| compound | space group | system | functional | remark | result | observed |
|---|---|---|---|---|---|---|
| Bi2Se2S | R3m | vacant selenium site, site 3a at 0 0 0.39 | r2SCAN+rVV10 with HSE06 band edges | further charges may be stable | zero-phonon energy for hole capture at a centre of charge 0 0.70 eV; E_rel (h⁺ capture at q = 0) 0.35 eV; avg. phonon energy (h⁺ capture at q = 0) 11 meV; lower-bound Huang-Rhys factor for capture of a hole by the defect with charge 0 33.2; classical NMP hole-capture barrier (initial charge state 0) 0.09 eV; photoluminescence peak energy for radiative recombination of a valence-band hole with the defect in charge state 0 0.35 eV | - |
| RePtS2Se2 | Pm | - | rev-vdW-DF2 | - | density of electronic states g(E) within roughly 0.2 eV on either side of the Fermi level 0.568 states/eV per atom | - |
| Ni2Ta4S11O | Cm | - | r2SCAN+rVV10 | - | density of electronic states g(E) within roughly 0.4 eV on either side of the Fermi level 0.409 states/eV per atom | - |
| CrNi6Sb | P4/mmm | - | r2SCAN meta-GGA | - | density of states at the Fermi level with spin-orbit coupling 0.85 per eV per atom | - |
| Ag3AsO4 | P-43n | - | r2SCAN meta-GGA | - | cell volume per atom 14.5 Å³/atom | volume 14.31 Å³/atom (diffraction) |
| HgOsCl5 | P-1 | - | r2SCAN+rVV10 | - | magnitude of the spin contribution to the osmium magnetic moment in the presence of SOC 0.13 μB; total spin mag. moment incl. SO coupling 0.24 μB per formula unit | - |
| ordered Sn0.25Si0.375Ge0.375 | Pm | +2% uniaxial strain along [001], other dimensions held | GFN1-xTB (tight binding) | - | minimum optical phonon frequency ω_min at the Γ point (imaginary modes negative) 36.75 cm⁻¹ | - |
| Ta2HfSiC4 | P3m1 | - | OFR2 | - | ΔEf -0.13 eV per atom | - |
| AgZnInTe3 | Cm | - | Boltzmann equation in r2SCAN | - | wave-like tunneling fraction of the lattice thermal conductivity at 300 K from the Boltzmann transport equation with r2SCAN 2.40 %; lattice thermal conductivity anisotropy κ_max/κ_min at 300 K (r2SCAN) 1.24; smallest principal value of the lattice thermal conductivity tensor at 300 K calculated with the r²SCAN functional 2.31 W/(m K); r2SCAN average phonon linewidth-to-frequency ratio at 300 K 2.7 %; lattice thermal conductivity (κxx + κyy + κzz)/3 at 300 K (r2SCAN, BTE) 2.57 W/(m K) | - |
| CdGaSbSe | R3m | - | r2SCAN meta-GGA | - | minimum optical phonon frequency ω_min at the Γ point (imaginary modes negative) 41.01 cm⁻¹ | - |
| C9H11Cd2NO13 | P-1 | - | r2SCAN+rVV10 | - | me* 7.40 m0 | - |
| Tl2CO3 | C2/m | - | r2SCAN+rVV10 | - | average volume of thallium atoms by Bader partitioning 28.2 Å^3; average volume of carbon atoms by Bader partitioning 3.4 Å^3; average volume of oxygen atoms by Bader partitioning 14.2 Å^3 | - |
| Al6S2OSe6 | Imm2 | - | DFT-LDA | doubtful: it includes the strain energy of another functional's geometry | ΔEf -1.14 eV per atom | - |
| Ti3Ni4Ga2 | P-3m1 | - | r2SCAN meta-GGA | - | average volume of titanium atoms by Bader partitioning 10.0 Å^3; average volume of nickel atoms by Bader partitioning 14.2 Å^3; average volume of gallium atoms by Bader partitioning 14.4 Å^3 | - |
| LaY7O12 | C2/c | nickel atom occupying an yttrium lattice site, site 8f at 0.22 0.25 0.72 | r2SCAN with HSE06 band edges | further charges may be stable | full width at half maximum of the emission band at 300 K for electron capture at charge 0 0.73 eV | - |
| Cs3PuF7 | Cm | - | r2SCAN meta-GGA | - | magnitude of the spin contribution to the plutonium magnetic moment in the presence of SOC 3.36 μB; total spin mag. moment incl. SO coupling 3.84 μB per formula unit | - |